Computed values

Formula	Symmetry	Case	experiment	Theory	Remark	Result
monoclinic antimony phosphate (SbPO₄)	P2₁/m, no. 11	-	-	r2SCAN+rVV10	-	elastic tensor component C44 21.4 GPa; elastic tensor component C55 29.8 GPa; elastic tensor component C66 8.2 GPa; elastic tensor component C15 5.8 GPa; elastic tensor component C25 7.2 GPa; elastic tensor component C35 -0.8 GPa
(010) orthorhombic Cd₂STe surface	Pmc2₁, no. 26	22.5 Å film	-	HISS+SOC	-	surface ionisation energy 5.87 eV
orthorhombic In₄Al₄N₂AsP₅	Imm2, no. 44	-	-	AM05	doubtful: it includes the strain energy of another functional's geometry	formation energy from the elements -0.29 eV/atom
rhombohedral InAlAs₂	R3m, no. 160	diffusion of interstitial Al, ion charge: 3, path: the easiest	-	r2SCAN+rVV10 on a learned potential's paths	-	migration barrier 1.28 eV
tetragonal FeRuO₄	I4₁md, no. 109	-	-	r2SCAN+U shifted to the HSE06 gap	-	long-wavelength refractive index 3.06; optical permittivity ε_opt 9.35; refractive index at 589 nm 3.85; optical anisotropy Δn in the long-wavelength limit 0.009; birefringence Δn at 589 nm 0.201; lowest photon energy with direct absorption coefficient α_dir ≥ 1 μm⁻¹ 1.83 eV
zinc-blende cadmium selenide	F4̄3m, no. 216	-	CdSe (F-43m): electron mass 0.119 m_e (film, doped, 10.5 nm, 4.2 K, cyclotron resonance)	SCAN	-	electron band mass 0.09 m_0
orthorhombic Na₂MgF₄	Pbam, no. 55	-	-	DFT-r2SCAN	-	ΔE_hull 12 meV atom⁻¹; cohesive energy 4.39 eV/atom; density ρ 2.97 g/cm3
cubic K₂Pb₂O₃	I2₁3, no. 199	-	-	DFT-r2SCAN	signs depend on the cell's orientation	d14 coefficient for second-harmonic generation -0.92 pm/V